Within r2SCAN, the (10-11) surface of CaB2 [P6/mmm] is found to have a surface formation energy of 0.87 J m-2.

Within r2SCAN, KFr3F4 [Cmmm] is found to have a m_e* of 0.37 mₑ.

Within AFQMC on the volume (with the RPA's size correction), tetragonal InTlSe2 is found to have a volume from auxiliary-field quantum Monte Carlo of 27.79 A^3/atom, an AFQMC volume correction of -0.2 % and a B_AFQMC of 31 GPa. Experiment gives it a volume of 27.90 Å³/atom (diffraction).

Within r²SCAN+rVV10, Ba3ScTe5 [P63/mcm] is found to have a mean atomic volume of 34.2 A^3/atom.

GeAs2Se4 [R-3m] was studied in r²SCAN+SOC (remark: The undoped crystal's own electrons and holes change the coefficient by 10 μV/K or more up to 10¹⁸ per cm³ at 600 K and up to 10¹⁹ at 900 K, and the second set's often at heavier doping and lower temperature too. Those values, of which some even have their sign reversed, hang on the gap, and on giving electrons and holes the same relaxation time. r2SCAN usually makes a gap too narrow. HSE06 gives these bands a gap of 0.75 eV), where its intrinsic a-axis conductivity normalised by the relaxation time τ at room temperature equals 7.6e-05 ×10¹⁸ per Ω m s, its intrinsic a-axis conductivity normalised by the relaxation time τ at 600 K equals 0.066 ×10¹⁸ per Ω m s, its intrinsic a-axis conductivity normalised by the relaxation time τ at 900 K equals 0.82 ×10¹⁸ per Ω m s, its undoped conductivity σ along lattice vector c divided by scattering time τ at room temperature equals 4.5e-05 ×10¹⁸ per Ω m s, its undoped conductivity σ along lattice vector c divided by scattering time τ at 600 K equals 0.037 ×10¹⁸ per Ω m s and its undoped conductivity σ along lattice vector c divided by scattering time τ at 900 K equals 0.44 ×10¹⁸ per Ω m s.

Within r²SCAN+rVV10, Y3CaSr3Te8 [R-3m] is found to have a mean atomic volume of 34.4 A^3/atom.

Within r2SCAN, Ni2Sc3Ge3 [Cmcm] is found to have an imaginary part of the dielectric constant due to interband transitions at 0.5 eV of 54, an imaginary part of the dielectric constant due to interband transitions at 0.75 eV of 37, an imaginary part of the dielectric constant due to interband transitions at 1 eV of 27, an imaginary part of the dielectric constant due to interband transitions at 1.25 eV of 23, an imaginary part of the dielectric constant due to interband transitions at 1.5 eV of 19 and an imaginary part of the dielectric constant due to interband transitions at 2 eV of 17.

a Co3Cd/HfO2 stack was studied in r2SCAN (remark: a learned potential made the glass), where its metal work function after separation from the dielectric equals 3.982 eV and its work of separation with slabs frozen at the interface geometry equals 0.714 J m-2.